Calculated properties

| formula | symmetry | system | functional | remark | result | measured |
|---|---|---|---|---|---|---|
| CdTi2SiO6 | P-3m1 | - | PET-OMat-S (machine-learned potential) | - | cell volume per atom 11.7 Å³ per atom | - |
| LiPbBiF8 | I-4 | - | G0W0 from r2SCAN (with r2SCAN's spin-orbit coupling added) | - | calculated min. direct gap (G0W0, incl. SOC) 5.16 eV; calculated difference between the direct and fundamental band gaps (G0W0+SOC) 0.00 eV | - |
| LiIn3Bi | Cm | - | r2SCAN+rVV10 | - | magnetic moment per atom 0.00 μ_B/atom | - |
| EuCs4Si2Te6 | C2 | - | GGA-PBE | - | magnetic moment per atom 0.54 μ_B/atom | - |
| Na4N3I3 | R-3m | - | GGA-PBE | - | calculated density 3.16 g cm⁻³; ΔE vs. competing phases 29 meV per atom; energy of cohesion 3.18 eV atom⁻¹ | - |
| Al2Li2SeSCl4 | P2/c | - | r2SCAN+rVV10 | - | magnetic moment per atom 0.00 μ_B/atom | - |
| Pd2Y | Imma | - | r²SCAN | - | calculated density 8.45 g cm⁻³; ΔE vs. competing phases 116 meV per atom; energy of cohesion 4.90 eV atom⁻¹; D(EF) 0.49 per eV per atom | - |
| ThTeCl2 | Cmc21 | - | r2SCAN+rVV10 | - | formation energy per atom -2.08 eV atom⁻¹ | - |
| SiNCl | Pca21 | - | r2SCAN+D4 | - | calculated smallest direct gap 6.20 eV | - |
| LiMoO2 | R-3m | - | r2SCAN+U | - | volume magnetization μ0M 0.00 T; E(lowest non-FM order) − E(FM) -229 meV per magnetic atom | - |
| CuTiS2 | P-3m1 | - | PET-MAD-S 1.6 (machine-learned potential) | - | cell volume per atom 15.3 Å³ per atom | - |
| B2AlP2As | P3m1 | - | MACE-MPA-0 (machine-learned potential) | doubtful: it relaxed to a cell whose proportions differ from the given one's by over 8% | lowest zone-center optical phonon frequency (negative if imaginary) 73.11 1/cm | - |
| TiThCl8 | C2 | - | r2SCAN+rVV10 with independent particles and HSE06's gap, where absorption reaches 1 per μm | - | optical absorption edge taken at α = 1 μm⁻¹ 3.67 eV | - |
| PdMg2PrSi | I4/mmm | - | r²SCAN | 4f moments left out | largest local moment 0.10 Bohr magnetons; volume magnetization μ0M 0.03 T; spin polarization ratio at the Fermi energy (absolute value) 11 %; E(lowest non-FM order) − E(FM) 8.6 meV per magnetic atom | - |
| cubic CdCsCl3 | - | - | GGA-PBEsol | without LO-TO splitting | ω_max(Γ) 234 1/cm | - |
| TiGe3 | I4/mmm | - | rev-vdW-DF2 | - | cell volume per atom 17.3 Å³ per atom | - |
| NbAs | P63/mmc | - | PET-MAD-S 1.6 (machine-learned potential) | - | second-order elastic constant C44 98.33 GPa; νH 0.307; polycrystalline longitudinal elastic wave velocity vl 5.373 km/s; transverse sound velocity vt of the polycrystalline aggregate 2.837 km/s; ΘD (elastic) 362.2 K | NbAs (Weyl semimetal phase, I41md): Debye temperature = 450 K (single crystal, calorimetric, thermal relaxation calorimetry) |
| hexagonal Rb2GeF6 | P63mc | - | r²SCAN | - | hydrostatic piezoelectric coefficient dh 1.5 pC/N; lowest principal piezoelectric d coefficient (E ∥ polar axis) -1.1 pC/N; largest shear piezoelectric strain constant 1.9 pC/N; max. thickness-shear k² 0.1 % | - |
| Mg3BeAl3Si2 | P-62m | - | r²SCAN | - | r2SCAN electron-phonon resistivity at 300 K in the lowest-resistivity direction 17.16 μΩ cm; ρ_max/ρ_min over crystal directions in r2SCAN 1.04; phonon contribution to the resistivity at 77 K (Ziman formula, r2SCAN meta-GGA) 1.63 μΩ cm; phonon-limited TCR at 300 K 0.41 % per K; Drude momentum relaxation time at T = 300 K calculated with r²SCAN 15.3 fs; plasma energy ħω_p (r2SCAN) 4.26 eV | - |
| BaB2O4 | R-3 | - | DD-r2SCANH with spin-orbit coupling | - | calculated band gap 8.28 eV | BaB2O4 (β, R3c): band gap = 6.2 eV (single crystal, 298 K, direct) |
| Y2Ni2Sn | Immm | - | GGA-PBEsol | - | 300 K nanowire resistivity for a square cross section 8 nm on a side 41.2 μΩ cm | - |
| Al2GaScO6 | Cm | 1/1 superlattice | MACE-MPA-0 (machine-learned potential) | - | bulk modulus B0 163 GPa | - |
| zinc-blende CuCl | F-43m | - | GGA-PBEsol | - | cell volume per atom 18.5 Å³ per atom | volume = 19.90 Å³/atom (diffraction) |
| ordered NiGa0.5Al0.5 | Fm-3m | - | r²SCAN | - | formation energy per atom -0.52 eV atom⁻¹ | - |
| L12 Cu3Au | - | pressurized to 8 GPa | PET-OMAD-S (machine-learned potential) | - | polycrystalline longitudinal elastic wave velocity vl 4.641 km/s; transverse sound velocity vt of the polycrystalline aggregate 2.167 km/s; ΘD (elastic) 315.4 K | Cu3Au (Pm-3m) at ambient pressure: Debye temperature = 284 K |
| Be4RuNiTi2 | P4/mmm | - | GGA-PBE | - | cell volume per atom 11.0 Å³ per atom | - |
| TcZnCu2O6 | P-1 | - | r²SCAN | - | formation energy per atom -1.18 eV atom⁻¹ | - |
| alpha-alane (AlH3) | - | - | r²SCAN | - | magnetic moment per atom 0.00 μ_B/atom | - |
| Th2Rb2P3F | R-3m | - | an optimally tuned hybrid (PBE-based) | - | tuned fraction of short-range exact exchange 14.3 %; second central moment of the Wannier function used in the tuning procedure 3.57 Å² | - |
| rhombohedral AlF3 | - | - | LDA | - | calculated smallest direct gap 7.613 eV | band gap = 11.0 eV (approximate value) |
| WMo5Pt2 | P-4m2 | - | r²SCAN | - | calculated density 14.11 g cm⁻³; mean nearest-neighbor separation 2.564 Å; cell parameter a 4.977 Å; c 5.008 Å; average W-site bond length (14 nearest neighbors) 2.897 Å | - |
| NaTaW2S6 | P-62m | temperature: 300 | Boltzmann equation in r2SCAN | - | Tr(κL)/3 at 300 K from DFT (r2SCAN) and the Boltzmann transport equation 13.03 W/m·K | - |